Computed values

- PdAgAsO6 (space group P-31c): DFT-HSE06 computed smallest direct band-gap energy E_g,dir 1.11 eV
- Cr5NaSe8 (space group C2/m): DFT-HSE06 computed smallest direct band-gap energy E_g,dir 1.08 eV
- In2SiTe (space group I-42d): DFT-HSE06 computed smallest direct band-gap energy E_g,dir 1.10 eV
- C10H17N5O5 (space group P2_1): DFT-HSE06 computed smallest direct band-gap energy E_g,dir 5.42 eV, computed E_gap with SO coupling 5.22 eV
- rocksalt YbSe: DFT-HSE06 computed smallest direct band-gap energy E_g,dir 1.10 eV, computed E_gap with SO coupling 0.31 eV, computed lowest direct bandgap including spin-orbit interaction 0.51 eV [lab value: band gap 1.45 eV (upper end of a quoted experimental range)]
- MnYGeO5 (space group P-1): DFT-HSE06 computed smallest direct band-gap energy E_g,dir 3.19 eV
- CaBaSe2 (space group R-3m): DFT-HSE06 computed smallest direct band-gap energy E_g,dir 3.31 eV, computed E_gap with SO coupling 2.57 eV, computed lowest direct bandgap including spin-orbit interaction 3.21 eV
- AsSe (space group P212121): DFT-HSE06 computed smallest direct band-gap energy E_g,dir 1.61 eV, computed E_gap with SO coupling 1.31 eV [lab value: AsSe (amorphous): optical gap 1.55 eV (298 K, photon energy where absorption coefficient is about 8 cm-1, optical transmission)]
- PdK2Br5 (space group I4mm): DFT-HSE06 computed smallest direct band-gap energy E_g,dir 1.28 eV
- Ga3CuAs2Te2 (space group C2): DFT-HSE06 computed smallest direct band-gap energy E_g,dir 1.00 eV
- AgTlRb2Br4 (space group Cmcm): r2SCAN+rVV10 computed smallest direct band-gap energy E_g,dir 3.32 eV, computed E_gap with SO coupling 3.06 eV
- Mg2GeSiN4 (space group Pc): DFT-HSE06 computed smallest direct band-gap energy E_g,dir 5.09 eV
- Fe4Bi2O9 (space group Pbam): vdW-DF2 computed smallest direct band-gap energy E_g,dir 0.67 eV [lab value: Fe4Bi2O9 (Pbam): smallest direct gap 2.8 eV (film, optical)]
- Pb2SnSe3 (space group Immm): DFT-HSE06 computed smallest direct band-gap energy E_g,dir 0.24 eV, computed E_gap with SO coupling 0.11 eV, computed lowest direct bandgap including spin-orbit interaction 0.11 eV [lab value: Pb2SnSe3 (alloy, Fm-3m): band gap 0.1 eV (film, doped, 2 K, infrared Landau-level magneto-spectroscopy)]
- Sn2MnSbO8 (space group Cmmm): DFT-HSE06 computed smallest direct band-gap energy E_g,dir 2.60 eV, computed E_gap with SO coupling 2.47 eV
- CsCl-type CsI: DFT-r2SCAN computed smallest direct band-gap energy E_g,dir 4.59 eV [lab value: band gap 6.1 eV (CsCl type)]
- ScYBaO4 (space group Pnma): DFT-r2SCAN computed smallest direct band-gap energy E_g,dir 4.24 eV
- Ca3InN3 (space group P63/m): DFT-HSE06 computed smallest direct band-gap energy E_g,dir 1.80 eV, crystallographic density D_x 3.83 g/cm³, energy above the convex hull of competing phases 91 meV/atom
- AlFeMn2O6 (space group P1): DFT-HSE06 computed smallest direct band-gap energy E_g,dir 1.80 eV
- CrNaFr2Cl6 (space group Fm-3m): DFT-HSE06 computed smallest direct band-gap energy E_g,dir 3.85 eV, computed E_gap with SO coupling 3.79 eV
- Ga4CdSb4S (space group R3m): DFT-HSE06 computed smallest direct band-gap energy E_g,dir 0.70 eV, computed E_gap with SO coupling 0.47 eV
- C19H14Cl2N2O (space group P-1): r2SCAN+rVV10 computed smallest direct band-gap energy E_g,dir 1.92 eV
- CdAg2Cs3F9 (space group P-3m1): DFT-HSE06 computed smallest direct band-gap energy E_g,dir 0.41 eV
- Ga2AlAsTe3 (space group Cm): GW (G0W0 from r2SCAN) computed smallest direct band-gap energy E_g,dir 1.14 eV, quasiparticle renormalization factor Z at the VBM 0.76, quasiparticle weight at the conduction band minimum 0.78, computed E_gap with SO coupling 1.07 eV, computed lowest direct bandgap including spin-orbit interaction 1.07 eV
- Hf2CrTl2S6 (space group C2/m): DFT-r2SCAN computed smallest direct band-gap energy E_g,dir 0.29 eV, computed E_gap with SO coupling 0.18 eV
- OsI2F2 (space group Cmmm): DFT-HSE06 computed smallest direct band-gap energy E_g,dir 1.66 eV
- RhPS4 (space group P-1): DFT-HSE06 computed smallest direct band-gap energy E_g,dir 2.21 eV, computed E_gap with SO coupling 2.11 eV
- TaBa2O3N (space group Immm): DFT-HSE06 computed smallest direct band-gap energy E_g,dir 1.89 eV, computed E_gap with SO coupling 1.87 eV, computed lowest direct bandgap including spin-orbit interaction 1.87 eV
- ZnGeF4 (space group C2/c): DFT-HSE06 computed smallest direct band-gap energy E_g,dir 4.62 eV, computed E_gap with SO coupling 3.98 eV
- SrH2BrF8 (space group P-1): DFT-HSE06 computed smallest direct band-gap energy E_g,dir 2.26 eV
- Na3EuBr6 (space group R3): r2SCAN+rVV10 computed smallest direct band-gap energy E_g,dir 0.27 eV
- Tb2SeS2 (space group Immm): DFT-r2SCAN (remark: 4f levels left out) computed smallest direct band-gap energy E_g,dir 2.51 eV